Simulation summary

orthorhombic Ca2MgAsSb [Cmc21], at 4 GPa
functional: r2SCAN
lowest ω_opt(Γ) (< 0 if imaginary): 64.54 1/cm
average high-frequency dielectric constant: 8.627
zero-frequency electronic refractive index (directional average): 2.937

orthorhombic Sc6BiP4 [Cmcm]
functional: r2SCAN
computed E_gap: 0.00 eV

MgMnHfS4 [Imma]
functional: r2SCAN
remark: without LO-TO splitting
highest Γ-point phonon frequency: 377 1/cm

monoclinic Ca2MnRhO6 [C2/m]
functional: r2SCAN+U
Mn local moment: 2.60 μB
Rh local moment: 0.47 μB

tetragonal LaCuOSe(100) grown on tetragonal SrHBr(001)
functional: r2SCAN+rVV10
interface separation energy: 0.395 J m-2
shortest interatomic distance across the interface: 3.33 Å
interface dipole: -0.193 eV

orthorhombic Mg6Ag5 [Immm]
functional: r2SCAN
11 component of the elastic stiffness tensor in Voigt notation: 107 GPa
12 component of the elastic stiffness tensor in Voigt notation: 52.1 GPa
13 component of the elastic stiffness tensor in Voigt notation: 24.7 GPa
22 component of the elastic stiffness tensor in Voigt notation: 82.4 GPa
23 component of the elastic stiffness tensor in Voigt notation: 53.1 GPa
33 component of the elastic stiffness tensor in Voigt notation: 102 GPa

monoclinic cobalt metagermanate [C2/c]
functional: r2SCAN
site magnetic moment (max.): 2.57 μB
saturation magnetization: 0.00 T
magnetic energy difference ΔE = E_other − EFM (lowest-energy other order): -6 meV per magnetic atom
measured: ordered moment 2.86 μB (single crystal, for Co, 3 K, single-crystal neutron diffraction)

trigonal Co2IrSb6 [P-31m]
functional: r2SCAN
average atomic basin volume of cobalt from Bader analysis: 13.6 Å3
average atomic basin volume of iridium from Bader analysis: 22.5 Å3
average atomic basin volume of antimony from Bader analysis: 24.0 Å3

tetragonal La2Ni3PdP4 [P-4m2]
functional: r2SCAN
number of electrons in occupied 5d states per La atom: 2.3
number of electrons in occupied 4f states per La atom: 0.2
occupied La 4f band center relative to the Fermi level: -2.29 eV
number of electrons in occupied 3d states per Ni atom: 8.8
occupied Ni 3d band center relative to the Fermi level: -2.33 eV
number of electrons in occupied 4d states per Pd atom: 9.2

orthorhombic RbCu2VS4 [Ama2]
functional: r2SCAN + spin-orbit coupling
remark: The undoped crystal's own electrons and holes change the coefficient by 10 μV/K or more up to 10¹⁸ per cm³ at 900 K, and the second set's often at heavier doping and lower temperature too. Those values hang on the gap, and on giving electrons and holes the same relaxation time. r2SCAN usually makes a gap too narrow
Seebeck coefficient Sa of the undoped material at 600 K: 1008 μV K⁻¹
Seebeck coefficient Sa of the undoped material at 900 K: 698 μV K⁻¹
intrinsic c-axis thermopower at 600 K: 560 μV K⁻¹
intrinsic c-axis thermopower at 900 K: 442 μV K⁻¹

Ni2AsS2 [P63/mmc]
functional: r2SCAN+rVV10
average net Bader charge per Ni atom: 0.42 e
average net Bader charge per As atom: 0.06 e
average net Bader charge per S atom: -0.45 e

monoclinic Al6Te7Se [Pm], at 1.5 GPa
functional: r2SCAN+D3(BJ)
lattice parameter a: 6.910 Å
unit-cell edge length b: 3.930 Å
c: 13.23 Å
density: 5.328 g/cc
average distance from each atom to its closest neighbor: 2.661 Å
shortest Al–neighbor distance in the first coordination shell: 2.542 Å

La2Ni3RuGe4 [P-4m2]
functional: r2SCAN
450 nm reflectance: 42 %
550 nm reflectance: 50 %
633 nm reflectance: 53 %
650 nm reflectance: 52 %

hexagonal Sc2ReTc3 [P63/mmc]
functional: r2SCAN
net magnetization: 0.00 μB per atom

cubic Zr3Sn [Pm-3m]
functional: r2SCAN
11 component of the elastic stiffness tensor in Voigt notation: 127 GPa
12 component of the elastic stiffness tensor in Voigt notation: 94.3 GPa
44 component of the elastic stiffness tensor in Voigt notation: 75.2 GPa

rhombohedral Nb8CuNi3Ag12 [R-3m]
functional: r2SCAN
computed E_gap: 0.00 eV

monoclinic K2CaRhO4 [P2/m]
functional: r2SCAN
saturation magnetization: 0.10 T
electron spin polarisation at εF: -100 %

orthorhombic Ag2HgSiSe2S2 [Fmm2]
functional: r2SCAN
remark: signs depend on the cell's orientation
piezoelectric matrix element e15 (stress-charge form): -0.51 C m⁻²
piezoelectric matrix element e24 (stress-charge form): 0.26 C m⁻²
piezoelectric matrix element e31 (stress-charge form): 0.10 C m⁻²
piezoelectric matrix element e32 (stress-charge form): 0.26 C m⁻²
piezoelectric matrix element e33 (stress-charge form): 0.04 C m⁻²

RhAu3 [Pm-3m]
functional: PET-OMAD-S (machine-learned potential)
cell volume per atom: 16.0 Å3/atom

monoclinic SrMg3Ag [P21/m]
functional: r2SCAN
remark: elastically unstable
44 component of the elastic stiffness tensor in Voigt notation: 3.1 GPa
55 component of the elastic stiffness tensor in Voigt notation: 20.2 GPa
66 component of the elastic stiffness tensor in Voigt notation: 6.2 GPa
15 component of the elastic stiffness tensor in Voigt notation: -1.2 GPa
25 component of the elastic stiffness tensor in Voigt notation: -3.5 GPa
35 component of the elastic stiffness tensor in Voigt notation: 4.4 GPa

monoclinic Ca3Si2N2 [P21/m]
functional: r2SCAN
unscreened Drude plasma energy: 2.52 eV
minimum unscreened plasma energy over polarizations: 0.61 eV
position of the lowest plasmon resonance: 1.44 eV
width of the transparency window above the plasmon: 0.00 eV
solar energy absorption of an opaque layer: 69 %
luminous transmittance T_lum for a 10 nm thin film: 57 %

monoclinic In8Ga3 [C2/m]
functional: r2SCAN
remark: elastically unstable
44 component of the elastic stiffness tensor in Voigt notation: -0.5 GPa
55 component of the elastic stiffness tensor in Voigt notation: 5.1 GPa
66 component of the elastic stiffness tensor in Voigt notation: 12.5 GPa
15 component of the elastic stiffness tensor in Voigt notation: -2.8 GPa
25 component of the elastic stiffness tensor in Voigt notation: -4.5 GPa
35 component of the elastic stiffness tensor in Voigt notation: -0.5 GPa

trigonal TiSe2(0001) grown on hexagonal TaSi2(0001)
functional: r2SCAN+rVV10
interface separation energy: 1.10 J m-2
shortest interatomic distance across the interface: 2.58 Å
ΔΦ (TiSe2 relative to TaSi2): 1.32 eV

monoclinic In3AlAsSb3 [Pm]
functional: SOGGA
cell volume per atom: 31.2 Å3/atom

B19 TiPt [Pmma]
functional: r2SCAN+rVV10
cell volume per atom: 15.3 Å3/atom
measured: TiPt (Pm-3m): volume 16.26 Å³/atom (diffraction)

rhombohedral K4ZnAs2 [R-3m], antisite Zn on the As sublattice
functional: HSE06
transition level ε(0/+) measured from the VBM: 0.83 eV
transition level ε(0/+) measured down from the CBM: 0.60 eV

hexagonal SrMg3Au3 [P63/m]
functional: r2SCAN
450 nm reflectance: 66 %
550 nm reflectance: 76 %
633 nm reflectance: 75 %
650 nm reflectance: 74 %

K3ZnNp2O9 [P-3m1]
functional: r2SCAN
formation energy: -2.47 eV/atom

cubic TlPdF3 [Pm-3m]
functional: SevenNet-0 (machine-learned potential)
cell volume per atom: 16.4 Å3/atom

triclinic C13H9FN4O4 [P-1]
functional: r2SCAN+rVV10
number of electrons in occupied 2p states per N atom: 2.5
occupied N 2p band centre relative to the VBM: -6.53 eV
number of electrons in occupied 2p states per F atom: 5.2
occupied F 2p band centre relative to the VBM: -6.24 eV

monoclinic Ba6As2NBr3 [C2/m]
functional: r2SCAN+rVV10
N quadrupolar coupling magnitude: 0.239 MHz
maximum nitrogen nuclear quadrupole resonance (NQR) frequency: 0.209 MHz

tetragonal Mn2Sn3Si4 [I4/mmm], double counting: fixed, bands: pbesol, kelvin: 600
functional: PBEsol+DMFT at 600 K with a fixed double counting, paramagnetic
band gap of the paramagnetic state from DMFT: 0.0 eV
DMFT mass enhancement: 1.31
DMFT Sommerfeld coefficient per mole of formula units: 11.7 mJ/(mol K²)
DMFT local moment m_loc on long timescales: 0.38 μB
maximum DMFT instantaneous local moment √⟨m_z²⟩: 1.83 μB